DFT results

## C₁₆H₁₀N₄O₅ [C2/c]
r2SCAN+rVV10 shifted to the HSE06 gap results
long-wavelength index of refraction: 1.92
electronic contribution to the dielectric constant: 3.69
index of refraction at 589 nm: 2.01
long-wavelength birefringence: 0.486
birefringence Δn at 589 nm: 0.570
ν_d: 13

## HgPuI₃ [P1̄]
r2SCAN+rVV10 results
magnitude of m_s(Pu) with SOC: 4.75 μB

## Hf2Se4Br3Cl [P1]
rVV10 results
E_f: -1.24 eV per atom

## C15 YFe₂
vdW-DF2 results
a-axis length: 7.420 Å
observed: a = 7.357 Å (C15 cubic Laves phase, 300 K, powder XRD)

## ZnSnP₂(110)/cubic ZnS(110) interface
r2SCAN+rVV10 with dielectric-dependent hybrid r2SCAN band edges results
remark: not checked against measurements
valence band offset (ZnSnP₂ relative to ZnS): 1.49 eV
conduction band offset (ZnSnP₂ relative to ZnS): -0.69 eV

## BaZnGa [P1̄]
r²SCAN results
unscreened free-electron (Drude) plasma energy: 2.21 eV
minimum principal-axis bare plasma energy ħω_p,min: 1.86 eV
lowest volume plasmon energy E_p: 9.83 eV
solar absorptivity of the opaque material: 53 %
daylight transmission at 10 nm thickness: 29 %
spectral extent of optical hyperbolicity: 0.00 eV

## CdS(0001)–Lu interface
r²SCAN results
γ_int: -4.39 J m-2

## BaAg2GaSe4 [I222]
r2SCAN+rVV10 results
wavelength at the reflectance minimum: 700 nm
reflectivity at the bottom of the spectral dip: 17 %

## Pd8Pt2Ge [C2/m]
r²SCAN results
intraband plasma frequency: 3.67 eV
rms electron group velocity at E_F: 2.63 ×10⁵ m/s
ρ·λ: 11.6 ×10⁻¹⁶ Ω m²
lowest plasma frequency ω_p: 3.24 eV
largest principal plasma frequency: 3.89 eV
figure of merit ρλ along the optimal transport axis: 10.4 ×10⁻¹⁶ Ω m²

## GeSi5 [P-3m1], -1% uniaxial strain along [0001]
PBEsol results
remark: doubtful: the gap is so narrow that the bands may be inverted
orientationally averaged effective hole mass (harmonic average): 0.189 mₑ

## Mg2Cd3S2Te3 [R3m], on the lattice of Mg2Zn3S2Te3
PBEsol results
orientationally averaged effective hole mass (harmonic average): 0.292 mₑ

## TiV₃(001) surface [P4/nmm]
RPBE results
RPBE molecular adsorption energy of CO₂: -3.06 eV

## MnSn(OH)₆ [R3̄]
r2SCAN+rVV10 results
net spin moment: 0.00 μB per atom

## CsLiSeO₄ [P31c]
r²SCAN results
square root of the c-axis mean-square displacement (MSD) of Cs at 298 K: 0.135 Å
u_rms of Cs perpendicular to c at 298 K: 0.145 Å
square root of the c-axis mean-square displacement (MSD) of Li at 298 K: 0.133 Å
u_rms of Li perpendicular to c at 298 K: 0.138 Å
square root of the c-axis mean-square displacement (MSD) of Se at 298 K: 0.099 Å
u_rms of Se perpendicular to c at 298 K: 0.111 Å

## TaCu₂Al₃ [P4/mmm]
M06-SX results
calculated E_g: 0.00 eV

## Tl₂HgSnS₄ [C2], in the Cs₂HgSnS₄ lattice
LDA results
remark: doubtful
orientationally averaged effective hole mass (harmonic average): 1.022 mₑ

## MgCoP₂O₇ [P1̄]
r2SCAN+U results
energy above the hull (EAH): 34 meV/atom
calculated density: 3.45 g/cm^3

## C₁₃H₁₂F₃IN₂ [P1̄]
r2SCAN+rVV10 results
I 5p orbital occupancy per atom: 4.8
centroid of the occupied I 5p PDOS (E_VBM = 0): -1.95 eV
F 2p orbital occupancy per atom: 5.2
centroid of the occupied F 2p PDOS (E_VBM = 0): -6.93 eV

## Ag₂SnSiS₄ [Pmn2₁]
r²SCAN results
remark: signs depend on the cell's orientation
r51: 4.62 pm/V
r13: 1.53 pm/V
r42: 1.46 pm/V
r23: 0.80 pm/V
r33: -0.22 pm/V

## Pb₂HfTiO₆ [Imm2]
HSE06 results
calculated lowest direct bandgap: 3.240 eV

## Mg3FeO4 [Cmmm]
r2SCAN+rVV10 results
remark: not the ground state; doubtful
effective mass of electrons: 3.91 mₑ

## Y2WO6 [P2/c], electrons
HSE06+SOC results
remark: The electrons are so heavy that they may hop rather than move in bands, which the calculation assumes
Seebeck coefficient S at T = 900 K and doping concentration 1e+18 cm⁻³: -826 uV/K
Seebeck coefficient S at T = 900 K and doping concentration 1e+19 cm⁻³: -627 uV/K
Seebeck coefficient S at T = 900 K and doping concentration 1e+20 cm⁻³: -428 uV/K
Seebeck coefficient S at T = 900 K and doping concentration 1e+21 cm⁻³: -228 uV/K

## Ca6MgZn [I4/mmm]
r²SCAN results
E_f: -0.06 eV per atom

## ScCu₄Zn₄ [I4/mmm]
r²SCAN results
intraband plasma frequency: 6.03 eV
rms electron group velocity at E_F: 7.36 ×10⁵ m/s
ρ·λ: 10.6 ×10⁻¹⁶ Ω m²
lowest plasma frequency ω_p: 5.39 eV
largest principal plasma frequency: 7.14 eV
figure of merit ρλ along the optimal transport axis: 8.12 ×10⁻¹⁶ Ω m²